Computed values

Experiment gives HgTe (F-43m) a formation enthalpy of -33.9 kJ/mol (298 K).
Task: estimate the RPBE result for mercury telluride (space group F-43m).
Answer: ΔHf -0.06 eV per atom

Task: estimate the r²SCAN+rVV10 result for ErRbGeBr6 (space group P312).
Answer: n-type DOS effective mass 1.9 mₑ, Nc at 300 K 6.6e+19 cm^-3, splitting between the lowest and second-lowest conduction bands 0.31 eV, hole effective mass mh* 8.8 mₑ, mh* (DOS) 8.6 mₑ and effective valence band density of states (300 K) 6.3e+20 cm^-3

Experiment gives CoTi (Pm-3m) a formation enthalpy of -82.6 kJ/mol (298 K, direct synthesis calorimetry).
Q: What does LAK give for B2 CoTi?
A: The ΔHf is -0.34 eV per atom.

Task: estimate the r²SCAN+rVV10 result for C14H11BrClNO (space group P-1).
Answer: effective mass of electrons 4.10 mₑ

Task: estimate the HSE06 + SOC result for holes in C5H4Cl2Cu3N3 (space group P21/m) (remark: The holes are so heavy that they may hop rather than move in bands, which the calculation assumes).
Answer: S (300 K, doping 1e+18 cm⁻³) 758 uV/K, S (300 K, doping 1e+19 cm⁻³) 560 uV/K, S (300 K, doping 1e+20 cm⁻³) 362 uV/K and S (300 K, doping 1e+21 cm⁻³) 164 uV/K

Task: estimate the r²SCAN result for Ga3Ir2Sc (space group Cmcm).
Answer: scandium 3d occupation number per atom 1.7, EF-referenced center of mass of the occupied Sc 3d partial DOS -2.38 eV, iridium 5d occupation number per atom 8.1, EF-referenced center of mass of the occupied Ir 5d partial DOS -3.23 eV, gallium 4s occupation number per atom 1.1 and EF-referenced center of mass of the occupied Ga 4s partial DOS -7.33 eV

Q: What does r²SCAN give for Ti2PbO6 (space group Pbcn)?
A: The B0 is 187 GPa.

Q: What does r²SCAN+U give for Cr2Cu3O8 (space group P-1)?
A: The ΔHf is -1.32 eV per atom.

Task: estimate the r²SCAN result for Al2FeMn (space group Pmmm).
Answer: mean atomic volume 13.2 A^3/atom

Q: What does r²SCAN+rVV10 give for C6H4CuN2O10 (space group C2/c)?
A: The formation energy relative to the convex hull is 464 meV/atom, the cohesive energy is 4.82 eV per atom and the calculated density is 2.47 g cm⁻³.

Task: estimate the SevenNet-0 (machine-learned potential) result for antiperovskite potassium auride oxide.
Answer: ΔHf -0.80 eV per atom

Q: What does r²SCAN+rVV10 give for Er2PoS2 (space group Immm)?
A: The splitting of the top two valence bands is 0.45 eV.